Calculated properties

As measured, unstrained Ag (P63/mmc) has a volume of 17.81 Å³/atom (diffraction). With DFT (PBEsol), we obtain for hcp Ag ((11-20) biaxial strain, ε = +2%) a V/N of 17.1 Å³/atom.

Calculations on a WN(10-10) contact on PbZrO3(001) with r²SCAN+rVV10 with HSE06 band edges (remark: this method failed a lab check: a barrier's change between two metals on one substrate) yield an electron injection barrier of 0.450 eV and a hole injection barrier of 3.08 eV.

When unstrained HfSi2 (Cmcm) is measured, the band gap is 0 eV (metallic, no gap). Calculations on HfSi2 [No. 180] (at the lattice parameters of VSi2) with hybrid DFT (HSE06) yield a calculated E_g of 0.00 eV.

With r²SCAN+rVV10 with HSE06 band edges, we obtain for Y2SiO5(11-1) on top of PtS(112) a band offset VBM(film) − VBM(substrate) of -2.39 eV and a band offset CBM(film) − CBM(substrate) of 2.60 eV.

With DFT (r2SCAN), we obtain for Zr3Cu4Sn2 [P-62m] a mean Bader basin volume V_Bader of Zr of 15.8 Å^3, a mean Bader basin volume V_Bader of Cu of 15.4 Å^3 and a mean Bader basin volume V_Bader of Sn of 25.0 Å^3.

With r²SCAN+U+rVV10, we obtain for Rb2InTiI6 [P-1] an electron density-of-states effective mass of 4.8 m₀, a CB effective density of states at 300 K of 2.6e+20 per cm³, a spacing of the two lowest conduction bands in the spin channel of the CBM of 0.12 eV, an effective mass of holes of 0.72 m₀, a hole DOS effective mass of 1.4 m₀ and a 300 K effective density of valence-band states N_V of 4.1e+19 per cm³.

With r²SCAN+rVV10 shifted to the HSE06 gap, we obtain for NaTl4In3Br8 [No. 166] a refractive index in the long-wavelength limit of 2.27, a clamped-ion dielectric permittivity ε(∞) of 5.14, an index of refraction at 589 nm of 2.55, a static electronic birefringence of 0.003, a birefringence Δn at 589 nm of 0.003 and a direct absorption edge (α = 1 μm⁻¹) of 2.12 eV.

With r²SCAN+U, we obtain for Na2NiPtO4 [No. 10] a V_zz(Ni) of 4.82 ×10²¹ V/m², an asymmetry parameter η of the Ni EFG tensor of 0.02, an unsigned quadrupole coupling constant (QCC) of Ni of 18.9 MHz and a highest NQR transition frequency for Ni of 9.45 MHz.